Ba1 Cs3 Sb1 Te1 in P-6m2, #187 / HSE / calculated least direct gap 1.65 eV
Ca1 Na1 P1 in Pnma, #62 / GGA-PBEsol / calculated band gap 1.6 eV
Bi1 O6 Pa1 Ra2 in C2/m, #12 / r²SCAN / density 9.10 g/cm³ / energy above competing phases -11 meV/atom / cohesive energy 5.78 eV/atom
Co2 Cs5 O8 in Immm, #71 / r2SCAN+U / largest atomic moment 2.86 μB / magnetisation 0.00 T / lead of parallel spins over the best other order -119 meV per magnetic atom
TiTaSiGe in Pmm2, Al substituting for Ge, 12.5% Al / GGA-PBE / lattice constant a 2.957 Å / lattice constant b 4.234 Å / lattice constant c 5.140 Å / mean distance from the doped site to its 12 nearest neighbours 2.836 Å / change in volume per atom -0.029 %
layered hexagonal MgMoN2, +2% biaxial strain in the (0001) plane / HSE06@PBE / calculated smallest direct gap 2.198 eV
Ge1 Ir1 in Pnma, #62 / PBEsol, at 300 K with vibrations / volume at 300 K with vibrations by PBEsol 15.54 Å³ per atom; vs observed: volume 15.37 Å³/atom (diffraction)
Fe2 Ge1 Se5 in C2, #5 / r²SCAN / density 4.70 g/cm³ / cohesive energy 3.53 eV/atom
2H-LiTaS2 in P63/mmc, temperature: 300 / r²SCAN / share of the heat-carrying phonons' scattering that is by four-phonon collisions at 300 K by the Boltzmann equation in r2SCAN 7 % / free path beyond which half of the heat is carried at 300 K by the Boltzmann equation in r2SCAN 52.8 nm
ZrPCl in Pmmn / r2SCAN+rVV10 / formation energy -1.5 eV/atom
Er4 Hg1 Pb4 S11 in C2/m, #12 / GGA-PBEsol (remark: 4f moments left out) / net magnetic moment 0.0 μB/atom
graphite (C) in P63/mmc, at 4 GPa / rev-vdW-DF2 / bulk modulus 194 GPa; vs observed: C (graphite, P63/mmc) at ambient pressure: bulk modulus 34.8 GPa